{"formula": "Nd2SrO4", "sg": "Fd-3m", "xc": "a model fitted to full electron-phonon transport (PBEsol, on bands fitted to HSE06's)", "best power factor with electrons, as a mean over directions, by a model fitted to full matrix elements [μW/(cm K²)]": 2.5}
{"formula": "inverse spinel magnesium ferrite", "sg": "Imma", "xc": "r²SCAN+rVV10", "cohesive energy [eV per atom]": 5.41}
{"formula": "Cu3SrO4", "sg": "Cmmm", "case": "at 300 K", "xc": "r²SCAN", "median free path (heat carriers) [nm]": 15, "median speed (heat carriers) [km/s]": 3.1, "median lifetime (heat carriers) [ps]": 5.0}
{"formula": "V4LiOF11", "sg": "P1", "xc": "r²SCAN+U", "electron mass (along [110]) [m_e]": 4.2, "electron mass (at 5° from the normal to the ab plane) [m_e]": 11, "electron mass (at 6° from [1−10]) [m_e]": 36}
{"formula": "lithium hexafluorostannate", "sg": "P321", "xc": "r²SCAN+D3(BJ)-ATM", "mean electron mass [electron masses]": 0.78}
{"formula": "Al5Zn12Y2", "sg": "R-3m", "xc": "r²SCAN", "elastic constant (C11) [GPa]": 137, "elastic constant (C12) [GPa]": 61.0, "elastic constant (C13) [GPa]": 66.1, "elastic constant (C33) [GPa]": 146, "elastic constant (C44) [GPa]": 35.8, "elastic constant (C14) [GPa]": 3.0}
{"formula": "RhRu2Zr3", "sg": "P4/mmm", "xc": "r²SCAN", "states at the Fermi level per eV per atom of its element (Zr 4d)": 0.44, "states at the Fermi level per eV per atom of its element (Ru 4d)": 0.40, "states at the Fermi level per eV per atom of its element (Rh 4d)": 0.53}
{"formula": "BaGeSi3O9", "sg": "P-6c2", "case": "N at the O position, site 6k at 0.41 0.26 0.25", "xc": "r²SCAN with HSE06 band edges", "unpaired electrons (charge +2)": 1, "unpaired electrons (charge +1)": 0.00, "unpaired electrons (charge 0)": 1, "unpaired electrons (charge -1)": 0.00}
{"formula": "ordered W0.5Mo0.5Se2", "sg": "P-3m1", "case": "Se vacancy, site 2d at 1/3 2/3 0.44", "xc": "r²SCAN+rVV10 with HSE06 band edges", "unpaired electrons (charge 0)": 0.00, "unpaired electrons (charge -1)": 1}
{"formula": "ordered Hf0.5Zr2.5Ru2", "sg": "P4/mmm", "xc": "r²SCAN", "energy of formation [eV per atom]": -0.6}
{"formula": "I41/a HfGeO4(112) on I41/amd ZrSiO4(100)", "xc": "r²SCAN+rVV10", "work of separation [J/m²]": 2.00, "shortest distance across [Å]": 1.82, "interface dipole [eV]": 0.0935}
{"formula": "tin", "sg": "Cmcm", "case": "+3% biaxial strain in the (001) plane", "xc": "r²SCAN+D3(BJ)", "volume [Å³ per atom]": 39, "experiment": "unstrained Sn (I41/amd): volume 27.06 Å³/atom (298 K, diffraction)"}
{"formula": "ZnCuPd2", "sg": "Fm-3m", "xc": "r²SCAN", "calculated band gap [eV]": 0.0}
{"formula": "yttrium diselenide", "sg": "P4/nmm", "xc": "r²SCAN", "energy of formation [eV per atom]": -1.8}
{"formula": "Cr4WHf", "sg": "F-43m", "case": "Mn at the Cr position, 1 in 16", "xc": "BLYP", "remark": "doubtful: it includes the strain energy of another functional's geometry", "substitution energy [eV]": -0.1}
{"formula": "olivine-type Mg2GeSe4", "case": "Ge-on-Se antisite defect, site 8d at 0.17 0.52 0.25", "xc": "r²SCAN with HSE06 band edges", "transition level above valence band (-1/-2) [eV]": 2.13, "transition level below conduction band (-1/-2) [eV]": 0.29}
{"formula": "Li2NaSiF8", "sg": "P2/m", "xc": "HSE", "calculated least direct gap [eV]": 3.98}
{"formula": "Bi(0001) on MoN(10−11) (δ-MoN structure)", "xc": "r²SCAN+rVV10", "work of separation [J/m²]": 1.25, "contact angle [degrees]": 0, "spacing [Å]": 2.39}
{"formula": "BiYCa2O6", "sg": "R3", "xc": "r²SCAN", "electron Frohlich coupling": 2.06, "electron polaron binding [meV]": 140, "electron polaron mass [m_e]": 1.1, "hole Frohlich coupling": 6.27, "mean longitudinal polar phonon [meV]": 66}
{"formula": "GaTaZr2(111) slab", "sg": "Fm-3m", "xc": "r²SCAN", "surface energy [J/m²]": 1.8}
{"formula": "WCa2O5", "sg": "Pnma", "xc": "r²SCAN", "mean Bader charge (Ca) [e]": 1.63, "mean Bader charge (W) [e]": 3.13, "mean Bader charge (O) [e]": -1.28}
{"formula": "rhombohedral AlBiO3", "xc": "r²SCAN", "electronic permittivity": 5.43, "ionic permittivity": 42.2, "refractive index": 2.33, "birefringence": 0.062, "reflectance below the gap": 0.160, "electronic polarisability [Å³ per formula unit]": 7.92}
{"formula": "magnesium hexafluorostannate", "sg": "Fm-3m", "xc": "DD-r²SCANH", "calculated band gap [eV]": 12.2}
{"formula": "V3PdO9", "sg": "C2/c", "xc": "r²SCAN", "electron mass (at 12° from [10−1]) [m_e]": 1.1, "electron mass (along b) [m_e]": 1.3, "electron mass (at 11° from [101]) [m_e]": 3.2}